| Crystal | Space group | Functional | Result | measured |
|---|---|---|---|---|
| K2SO4 | Pnma | AM05 | elastic stiffness c33 41.3 GPa; elastic stiffness c44 5.8 GPa; elastic stiffness c66 16.3 GPa | - |
| rutile TiO2 | P42/mnm | r2SCAN meta-GGA | elastic stiffness c33 517 GPa; elastic stiffness c44 128 GPa; elastic stiffness c66 237 GPa | C33 483.95 GPa (rutile, single crystal, 298 K), C44 124.43 GPa (rutile, single crystal, 298 K), C66 190.2 GPa (single crystal, 300 K) |
| TaPd6Sb | P4/mmm | DFT (PBEsol) | elastic stiffness c33 288.1 GPa; elastic stiffness c44 97.79 GPa; Poisson's ratio from the Hill-averaged bulk and shear moduli 0.335; speed of sound (longitudinal, polycrystalline) 4.830 km/s; transverse elastic wave velocity in the polycrystal 2.404 km/s; Debye temperature from elastic constants 322.5 K | - |
| spodumene (LiAlSi₂O₆) | - | r²SCANh | elastic stiffness c33 293 GPa; elastic stiffness c44 106 GPa; elastic stiffness c66 85.7 GPa | - |
| filled skutterudite CeFe4P12 | Im-3 | rVV10 | elastic stiffness c33 321 GPa; elastic stiffness c44 120 GPa; elastic stiffness c66 120 GPa | - |
| La₄In₂O | I4/mmm | DFT (PBEsol) | elastic stiffness c33 67.13 GPa; elastic stiffness c44 7.53 GPa; Poisson's ratio from the Hill-averaged bulk and shear moduli 0.360; speed of sound (longitudinal, polycrystalline) 3.484 km/s; transverse elastic wave velocity in the polycrystal 1.631 km/s; Debye temperature from elastic constants 178.5 K | - |
| Hf3Te5Se | R3 | optB88-vdW | elastic stiffness c33 33.55 GPa; elastic stiffness c44 10.33 GPa; Poisson's ratio from the Hill-averaged bulk and shear moduli 0.228 | - |
| calcite-type manganous carbonate | - | r²SCAN+U | elastic stiffness c33 124 GPa; elastic stiffness c44 42.8 GPa; elastic stiffness c66 62.2 GPa | C33 133 GPa (Brillouin scattering), C44 44.5 GPa (Brillouin scattering), C66 66 GPa (Brillouin scattering) |
| zinc-blende ZnSe | F-43m | PBE0 | elastic stiffness c33 87.6 GPa; elastic stiffness c44 40.4 GPa; elastic stiffness c66 40.4 GPa | C44 40.6 GPa (298 K) |
| MgZrAg | P6₃/mmc | DFT (PBEsol) | elastic stiffness c33 186.3 GPa; elastic stiffness c44 26.67 GPa; isotropically averaged Drude plasma energy 3.929 eV; free-carrier plasma energy in the ab plane 2.429 eV; Drude plasma energy ħω_p along the c axis 5.873 eV; directionally averaged resistivity–mean free path product 15.97 10⁻¹⁶ Ω m² | - |